BiSb$_3$Se$_2$Te$_4$, sheet, isotropic in-plane strain of +0.5%; DFT-PBE; elastic strain energy 0.329 meV/atom; average in-plane stress (tensile positive) 0.363 N/m
KPb4S5 [I4/m]; DFT-PBEsol; V/N 25.5 Å³ per atom
Al$_2$CaPt$_2$ [I4/mmm]; r2SCAN, for the best-conducting or the mean polarisation; energy of the first plasmon for the polarisation of highest conductivity or averaged over polarisations 14.41 eV
alpha-quartz O$_2$Si, temperature: 300; Boltzmann equation in PET-MAD, on a structure that the potential relaxed and DFT didn't; coherence fraction κ$_C$/κ$_L$ at room temperature (MLIP, BTE) 5 %; 4ph share of the total scattering rate of heat-carrying phonons at room temperature (phonon BTE with an ML potential) 19 %; Λ at κ$_{cum}$/κ$_L$ = 0.5 (MLP-based phonon BTE, 300 K) 9.6 nm
F$_6$GaSc [R$\bar{3}$], treated as non-magnetic; DFT-r2SCAN; heat of formation -3.59 eV atom⁻¹
NaCl-type CsF; r2SCAN0; net magnetic moment μ 0.00 Bohr magnetons per atom
ordered In$_{0.5}$Al$_{0.25}$Ga$_{0.25}$S$_{0.5}$Te$_{0.5}$ [C2]; DFT-PBE (remark: doubtful); electron band mass 0.56 mₑ
PbZnInF7 [P1]; DFT-HSE06; calculated minimum direct band gap 6.10 eV; ρ$_{calc}$ 6.04 g/cc; signed distance to the hull of all other phases (positive above) 49 meV/atom
NOPa [P4/nmm]; DFT-r2SCAN; K$_0$ 246 GPa
tetragonal C$_2$Ca; DFT-PBEsol; V/N 15.4 Å³ per atom; vs experimental value: C2Ca (P-1): volume = 16.32 Å³/atom (diffraction)
Ba2AlUO6 [Fm-3m]; DFT-HSE06; V/N 13.8 Å³ per atom
galena (PbS) [Fm$\bar{3}$m]; DFT-r2SCAN; V/N 26.7 Å³ per atom; vs experimental value: volume = 26.15 Å³/atom (diffraction)
Al$_2$CuIr [P4/mmm]; DFT-PBEsol (remark: without LO-TO splitting); maximum zone-center phonon frequency (no LO-TO splitting) 397 cm⁻¹
RbBi2 [Fd-3m]; PET-OMAD-S (machine-learned potential); Voigt–Reuss–Hill shear modulus 12.35 GPa; Young's modulus E in the Hill approximation 32.63 GPa; second-order elastic constant C$_{11}$ 45.85 GPa; second-order elastic constant C$_{12}$ 22.59 GPa; second-order elastic constant C$_{44}$ 12.86 GPa; VRH Poisson's ratio 0.321
NiMn2F6 [P-31m], transition: Curie; r2SCAN+U fit to orders; mean-field Curie temperature from energy mapping 117 K; Weiss temperature θ from a fit to spin-configuration energies -90 K; spin-wave bandwidth from exchange constants fitted to magnetic orderings 48 meV; spin-wave stiffness constant from a fit to the energies of magnetic configurations 52 meV Å²
AlNb [I4$_1$/amd]; DFT-PBE; V/N 16.9 Å³ per atom